DFT results

Formula & Symmetry & Case & Method & Remark & Result & measured \\
\hline
ε-lutetium(III) sulfide & - & - & r2SCAN & - & first-order pressure coefficient of the electronic gap -26.5 meV/GPa; calculated band-gap deformation potential dE_g/d ln V 2.17 eV; calculated volume deformation potential of the minimum direct band gap 1.84 eV; B 81.8 GPa & - \\
BiNbO4 & Cmc21 & +2.25% uniaxial strain along [010], other dimensions held & HISS & - & calculated lowest direct bandgap 4.518 eV; E_strained − E_unstrained 2.695 meV atom⁻¹; σ (uniaxial, tension positive) 2.781 GPa & unstrained BiNbO4 (P-1): band gap = 3.36 eV (powder, diffuse reflectance) \\
VPt₈Zn₂ & No. 12 & - & r2SCAN & - & orbital-resolved DOS at EF for V 3d (eV⁻¹ per V atom) 1.36; orbital-resolved DOS at EF for Pt 5d (eV⁻¹ per Pt atom) 0.85; orbital-resolved DOS at EF for Zn 3d (eV⁻¹ per Zn atom) 0.013 & - \\
NaNd(SeO₄)₂ & No. 2 & - & HSE06 & 4f levels left out & calculated energy band gap 5.78 eV & - \\
CaCuAgGa2 & I-4m2 & - & r2SCAN & - & unscreened intraband plasma energy 6.64 eV; minimum unscreened plasma energy over polarizations 6.36 eV; first (lowest) plasmon energy 12.38 eV; −ε′/ε″ (633 nm) 1.2; absorptance averaged over the solar spectrum in the opaque limit 28 %; luminous transmittance of a 10 nm thick film 39 % & - \\
rhombohedral Bi2Se3 & R-3m & - & r2SCAN & - & formation energy from the elements -0.43 eV/atom & formation enthalpy = -33.9 kcal/mol (298 K, free-energy function of solid estimated, Knudsen effusion) \\
Pnma ZrPtGe(100) on F-43m LiZnP(110) & - & - & r2SCAN+rVV10 & - & minimum distance across the interface d_min 2.46 Å; dipole potential step across the interface 0.142 eV & - \\
Zr5MoC2N4 & P-6m2 & - & PBEsol & - & bulk elastic modulus 257 GPa & - \\
R-3m Bi2GeTe4(0001) on P63mc AlN(11-20) & - & - & r2SCAN+rVV10 & - & work of separation 0.45 J m⁻²; minimum distance across the interface d_min 2.88 Å; dipole potential step across the interface -0.43 eV & - \\
SrCuP₃ & No. 19 & (001) face & r2SCAN & - & surface ionization energy 2.93 eV & - \\
C₁₂H₁₁Cl₂MnN₅O & No. 9 & - & HSE06 & - & calculated energy band gap 2.55 eV & - \\
ZnSc₆N₄ & No. 139 & - & phonons alone in r2SCAN, at 300 K & - & r2SCAN electron mean free path at room temperature 9.9 nm & - \\
a-(SiO₂)₀.₈₉(ZrO₂)₀.₁₁ & - & - & r2SCAN+rVV10 & a learned potential made the glass; the cells have voids & minimum thermal conductivity κ_min at room temperature from the Cahill model 0.97 W/m-K; Cahill-Pohl minimum thermal conductivity at high temperature 1.1 W/m-K; P-wave velocity VP 5.45 km/s; shear-wave velocity VS 3.29 km/s & - \\
tantala (Ta₂O₅) & No. 12 & -1.5% (010) biaxial strain & HSE06 & - & electron band mass 0.68 m_e & - \\
CuInS2 & R3m & - & r2SCAN & - & band center ε_3p − EF of occupied S states -4.73 eV & - \\
cesium tetrathiotungstate (Cs₂WS₄) & No. 62 & - & r2SCAN+rVV10 & - & specific heat at constant volume at 298 K 0.276 kJ/(kg K) & - \\